Li2WO4·H2O [P2/c] by r2SCAN+rVV10 => energy of formation -2.00 eV/atom
cubic sodium bismuthide by PBEsol => energy of formation -0.38 eV/atom; vs experiment: Na3Bi (P63/mmc): formation enthalpy -180 kJ/mol (powder, experimental enthalpy quoted from thermochemical tables)
TlBiTi₂O₆ [R3m] by HSE06 => energy of formation -2.20 eV/atom
CaCuAs [P63/mmc] by r2SCAN => energy of formation -0.95 eV/atom
BiInTe₃ [R3m] by HSE06+D3 => energy of formation -0.30 eV/atom
CrVCl4 [C2/c] by PBE+U => energy of formation -1.52 eV/atom
Hf₂TiNbSi₄ [Pmmm] by MACE-MPA-0 (machine-learned potential) => energy of formation -0.43 eV/atom
KGa₂I₂Br₅ [P1] by r2SCAN+rVV10 => energy of formation -1.06 eV/atom
TlOCN [Ima2] by rev-vdW-DF2 => energy of formation -0.52 eV/atom
AcRu₂Si₂ [I4/mmm] by r2SCAN => energy of formation -0.89 eV/atom
Ca₂Pt₂Ga [C2/c] by r2SCAN => energy of formation -1.05 eV/atom
LiSbSe₂ [Fd-3m] by r2SCAN => energy of formation -0.70 eV/atom
HfTeS [P3m1] by r2SCAN => energy of formation -1.38 eV/atom
silicon carbide [Aem2] by PBE => energy of formation -0.04 eV/atom; vs experiment: SiC (β, F-43m): formation enthalpy -65 kJ/mol (298.15 K)
Mg5CdSn3 [P3m1] by r2SCAN => energy of formation -0.20 eV/atom
Mg₂TiH₆ [Immm] by r2SCAN => energy of formation -0.32 eV/atom
SrBe₂Si₂ [I4/mmm] by PBE => energy of formation -0.19 eV/atom
GeAsSe [Pnna] by r2SCAN => energy of formation -0.21 eV/atom
CeCo4B4-type YRh₄B₄ by PBE => energy of formation -0.59 eV/atom
Li₂CuAl [P4₂/mmc] by r2SCAN+rVV10 => energy of formation -0.09 eV/atom
AgBS₂ [I-42d] by HSEsol => energy of formation -0.36 eV/atom
defect chalcopyrite mercury gallium telluride [I-4] by r2SCAN => energy of formation -0.37 eV/atom
CaRuSiH [P4/nmm] by r2SCAN => energy of formation -0.64 eV/atom
Li3SrGa8 [P6/mmm] by r2SCAN => energy of formation -0.35 eV/atom